First-principles data

At the r2SCAN level, ZnInF6 [R-3] shows an atomic volume of 13.1 A^3/atom.
At the r2SCAN level, Mo2TaZr [Imm2] shows an atomic volume of 17.6 A^3/atom.
At the HSE06 level, Ga2V2Y [I4/mmm] (at a pressure of 20 GPa) shows an atomic volume of 15.3 A^3/atom.
At the MACE-MPA-0 (machine-learned potential) level, BiFeLa3 [R3m] (biaxial ε_∥ = -2%, (0001) plane) shows an atomic volume of 29.1 A^3/atom.
According to r2SCAN, LiPtScSi [F-43m] has an atomic volume of 14.7 A^3/atom.
According to r2SCAN, MgPbS4Sn2 [P2/m] has an atomic volume of 23.5 A^3/atom.
At the r2SCAN level, Al9CaLa2 [R-3m] shows an atomic volume of 21.0 A^3/atom.
According to Stillinger-Weber (force field), ordered Cd0.25Hg0.75Te [I-42m] (biaxial ε_∥ = +1%, (100) plane) has an atomic volume of 34.0 A^3/atom.
At the r2SCAN level, KSr2GaO4 [Cmcm] shows an atomic volume of 16.9 A^3/atom.
According to r²SCAN+D3(BJ)-ATM, B6Hf2Y [P6/mmm] has an atomic volume of 10.5 A^3/atom.
At the MACE-MPA-0 (machine-learned potential) level, MoNb2RhRu4 [P4/mmm] shows an atomic volume of 15.3 A^3/atom.
At the EAM (force field) level, WTaPd4 [P4/mmm] (remark: doubtful: it relaxed to a cell whose proportions differ from the given one's by over 8%) shows an atomic volume of 16.1 A^3/atom.
At the r2SCAN level, RhRuZnZr [Pmmm] shows an atomic volume of 15.2 A^3/atom.
At the r2SCAN level, NbSi3C4 [P3m1] shows an atomic volume of 11.3 A^3/atom.
According to MACE-MPA-0 (machine-learned potential), CMn3Zn [Pm-3m] (biaxial ε_∥ = +1.2%, (110) plane) has an atomic volume of 11.7 A^3/atom.
At the r2SCAN level, LaYCo [Immm] shows an atomic volume of 26.1 A^3/atom.
At the PET-OMAD-S (machine-learned potential) level, B4LaZr [P6/mmm] shows an atomic volume of 11.6 A^3/atom.
At the PET-MAD-S 1.6 (machine-learned potential) level, BeCdHg3Se5 [Imm2] shows an atomic volume of 26.6 A^3/atom.
At the PBEsol level, AlTi5Zn2 [I4/mmm] shows an atomic volume of 15.5 A^3/atom.
According to r2SCAN, La2YTa3O12 [C2/c] has an atomic volume of 13.3 A^3/atom.
At the r2SCAN level, LaNbO6Pt [P2_1/c] shows an atomic volume of 12.8 A^3/atom.
According to r2SCAN, Ga6Ni2Zr3 [Pmmn] has an atomic volume of 16.0 A^3/atom.
At the r²SCAN+rVV10 level, S6Sc5 [C2/m] shows an atomic volume of 18.8 A^3/atom.
According to HSE06+D3, tetrafluorosilane (SiF4) [I-43m] (remark: doubtful: two programs disagree under rVV10) has an atomic volume of 16.0 A^3/atom. Experimentally, it has a volume of 15.83 Å³/atom (diffraction).
At the r2SCAN level, Ti2RhSn [P4/mmm] shows an atomic volume of 16.7 A^3/atom.
According to r2SCAN, Ca4O5Sn [P2_1/m] has an atomic volume of 14.5 A^3/atom.
According to r2SCAN, Au6Sr2Zn3 [R-3c] has an atomic volume of 20.5 A^3/atom.
According to r2SCAN, GaRu4Ta3 [P4/mmm] has an atomic volume of 15.1 A^3/atom.
At the HSE06 level, AgBr2Cu [P-4m2] shows an atomic volume of 27.0 A^3/atom.
According to PBEsol, ordered In0.8Ga0.2Sb [R-3m] (at a pressure of 3 GPa) has an atomic volume of 25.4 A^3/atom.
According to r2SCAN, ordered Ta0.125Nb0.875 [I4/mmm] has an atomic volume of 18.0 A^3/atom.
At the HSE06+D3 level, bcc sulphur hexafluoride (at a pressure of 8 GPa) (remark: doubtful: the pseudopotential, basis or grid may have caused an error) shows an atomic volume of 10.8 A^3/atom. Experiment gives SF6 (C2/m) at ambient pressure a volume of 12.64 Å³/atom (diffraction).